CsMnC3N3 (Fm-3m) by DFT (LDA) (remark: doubtful: it includes the strain energy of another functional's geometry) => ΔE_f -0.26 eV/atom
NiAs-type IrSn by MACE-MPA-0 (machine-learned potential) => ΔE_f -0.22 eV/atom
RhGe (Pnma) by DFT-r2SCAN => ΔE_f -0.56 eV/atom [experimental value: formation enthalpy = -113.8 kJ/mol (direct synthesis calorimetry)]
TiRhAg2 (I4/mmm) by r2SCAN+rVV10 => ΔE_f -0.20 eV/atom
AgCuHgSnSe4 (Ama2) by DFT-HSE06 (remark: doubtful: it includes the strain energy of another functional's geometry) => ΔE_f -0.29 eV/atom
V2MoRh (Cmcm) by DFT-r2SCAN => ΔE_f -0.28 eV/atom
Co2Si2Ge (P-3m1) by SevenNet-0 (machine-learned potential) => ΔE_f -0.34 eV/atom
Cu3InO6 (Cmmm) by r2SCAN+U => ΔE_f -0.86 eV/atom
WMoGeSi3 (Amm2) by DFT-HSE06 => ΔE_f -0.35 eV/atom
CsFe2F6 (C2/m) by r2SCAN+U => ΔE_f -2.76 eV/atom
Rb3Na2IrO6 (C2/m) by DFT-r2SCAN => ΔE_f -1.31 eV/atom
GaPoI (Pnnm) by r2SCAN+rVV10 => ΔE_f -0.40 eV/atom
LaZr2Co9 (R-3m) by DFT-r2SCAN => ΔE_f -0.08 eV/atom
Cd3Zn3S2Se4 (Cm) by DFT-PBEsol => ΔE_f -0.63 eV/atom
SnTaSe2 (P63/mmc) by DFT-r2SCAN => ΔE_f -0.68 eV/atom
Cd4TeSe3 (Pmm2) by r2SCAN+rVV10 => ΔE_f -0.67 eV/atom